At the HSE06 level, PtRhMo2 (space group No. 47) shows a mean atomic volume of 15 Å3/atom.

At the PBEsol level, PtIrRh6 (space group No. 123) (1 + 1 superlattice) shows a mean atomic volume of 14 Å3/atom.

Experiment gives TlV5S8 (C2) a volume of 17.02 Å³/atom (diffraction). According to r2SCAN, TlV5S8 (space group Cm) has a mean atomic volume of 18 Å3/atom.

At the r2SCAN level, Al3GaP2As2 (space group No. 38) (at 6 GPa) shows a mean atomic volume of 20 Å3/atom.

At the r2SCAN level, V5Ba5O14 (space group No. 164) shows a mean atomic volume of 14 Å3/atom.

According to HSE06, ZnGeTe2 (space group No. 160) has a mean atomic volume of 31 Å3/atom.

According to PBEsol, Hg3Cd4MgTe8 (space group No. 156) has a mean atomic volume of 34 Å3/atom.

According to MACE-MPA-0 (machine-learned potential), Zr2LaGe (space group No. 63) has a mean atomic volume of 25 Å3/atom.

According to rVV10, Ni2TaTiSi2 (space group No. 38) has a mean atomic volume of 14 Å3/atom.

At the HSE06 level, Ta3P5 (space group No. 63) (+1.5% biaxial strain in the (010) plane) shows a mean atomic volume of 19 Å3/atom.

According to r2SCAN+rVV10, SmLa2Si2 (space group No. 127) has a mean atomic volume of 27 Å3/atom.

According to MACE-MPA-0 (machine-learned potential), GeSi3 (space group No. 166) has a mean atomic volume of 21 Å3/atom.

In the lab, CdSe (P63mc) shows a volume of 28.05 Å³/atom (diffraction). At the HSE06+D3 level, zinc-blende CdSe (space group F-43m) shows a mean atomic volume of 28 Å3/atom.

According to PET-MAD-S 1.6+D3(BJ) (machine-learned potential), KCaI2Br (space group P1) (+3% biaxial strain in the (001) plane) has a mean atomic volume of 42 Å3/atom.

According to r2SCAN+rVV10, Ge3As2Se6 (space group No. 166) has a mean atomic volume of 22 Å3/atom.

At the PET-OMAD-S (machine-learned potential) level, Sn3Si4C2Ge5 (space group No. 160) shows a mean atomic volume of 21 Å3/atom.

According to r2SCAN, Ag3Pt (space group No. 221) (-1% biaxial strain in the (111) plane) has a mean atomic volume of 16 Å3/atom.

According to r2SCAN+rVV10, RbNaZnBr4 (space group P21/m) has a mean atomic volume of 31 Å3/atom.

At the r2SCAN level, PbNb3O6 (space group No. 182) shows a mean atomic volume of 14 Å3/atom.

At the LDA+SOC level, Pt3ZrSr2Sb4 (space group No. 115) (-1.2% biaxial strain in the (001) plane) shows a mean atomic volume of 23 Å3/atom.

As measured, Mg3BN3 (P63/mmc) has a volume of 12.46 Å³/atom (diffraction). At the PET-OMAD-S (machine-learned potential) level, Mg3BN3 (space group No. 176) shows a mean atomic volume of 10 Å3/atom.

According to EAM (force field), Ni2CoTi (space group No. 123) (-2% biaxial strain in the (001) plane) has a mean atomic volume of 12 Å3/atom.

According to r2SCAN, CuCo4C4 (space group No. 164) has a mean atomic volume of 9 Å3/atom.

At the r2SCAN level, Cu2YLaSi2 (space group No. 164) shows a mean atomic volume of 20 Å3/atom.